Calculated properties

Formula; Space group; Case; expt.; Method; Result
Pb6CdTe7; I4/mmm; -; -; DFT-HSE06; "lattice parameter a 4.581 angstrom; lattice parameter c 45.01 angstrom; D_calc 7.908 g/cm^3; average nearest-neighbor distance 3.148 angstrom"
Cu; Fm-3m; -; a = 3.61 Å (fcc, 298 K); DFT-PBEsol; lattice parameter a 3.563 angstrom
TiMoGe; Pnma; at a pressure of 5 GPa; -; DFT-r2SCAN; "lattice parameter a 6.733 angstrom; b-axis lattice constant 3.361 angstrom; lattice parameter c 8.168 angstrom; D_calc 7.777 g/cm^3; average nearest-neighbor distance 2.546 angstrom; d_min(Ti–first shell) 2.618 angstrom"
Cu₂Al₂SeS₃; C2; -; -; DFT-HSE06; "lattice parameter a 11.88 angstrom; b-axis lattice constant 5.406 angstrom; lattice parameter c 5.421 angstrom; D_calc 3.804 g/cm^3; average nearest-neighbor distance 2.296 angstrom; angle β between the conventional lattice vectors a and c 116.7 deg"
BaZnCO₃F₂; P6₃/m; H incorporated on the F sublattice, site fraction 1/12; -; DFT-r2SCAN; "lattice parameter a 4.865 angstrom; lattice parameter c 9.748 angstrom; mean dopant–nearest-neighbour distance 1.628 angstrom; change in average atomic volume -0.146 %"
RbScHgF₆; P312; -; -; DFT-HSE06; lattice parameter a 5.926 angstrom
U2Ni3Al; P63/mmc; +2.4% uniaxial strain along [11-20]; -; DFT-PBEsol; "lattice parameter a 5.146 angstrom; lattice parameter c 7.573 angstrom; D_calc 12.79 g/cm^3; average nearest-neighbor distance 2.503 angstrom; d_min(U–first shell) 2.626 angstrom; maximum distance from U to its first-shell neighbors 3.262 angstrom"
α-Na₂CO₃; -; (0001) biaxial strain, ε = -0.5%; "unstrained Na2CO3 (C2/m): density 2.532 g/cm³ (at STP); unstrained Na2CO3 (α, Na2SO4(I) type, P63/mmc): a = 5.22, c = 6.75 Å (high-temperature hexagonal phase)"; DFT-HSE06; "lattice parameter a 5.192 angstrom; lattice parameter c 6.314 angstrom; D_calc 2.388 g/cm^3; average nearest-neighbor distance 1.676 angstrom; d_min(Na–first shell) 2.333 angstrom; maximum distance from Na to its first-shell neighbors 2.605 angstrom"
ordered Sn₀.₅Ge₀.₅; P-3m1; (0001) biaxial strain, ε = -0.8%; -; DFT-r2SCAN; "lattice parameter a 4.277 angstrom; lattice parameter c 7.236 angstrom; D_calc 5.542 g/cm^3; average nearest-neighbor distance 2.616 angstrom; d_min(Sn–first shell) 2.656 angstrom; maximum distance from Sn to its first-shell neighbors 2.742 angstrom"
BiAs5Se6Te3; P3m1; -; -; HSE06+D3; "lattice parameter a 3.900 angstrom; lattice parameter c 28.68 angstrom; D_calc 6.333 g/cm^3; average nearest-neighbor distance 2.717 angstrom"
CsCl-type ZrRu; -; -; a = 3.253 Å (diffraction); optB88-vdW; lattice parameter a 3.266 angstrom
B₇N₅P₂; R3m; Si incorporated on the B sublattice (site 5 of 7), Si doping level: 3.57%; -; DFT-PBEsol; "lattice parameter a 2.692 angstrom; lattice parameter c 49.34 angstrom; mean dopant–nearest-neighbour distance 1.778 angstrom; change in average atomic volume 0.535 %"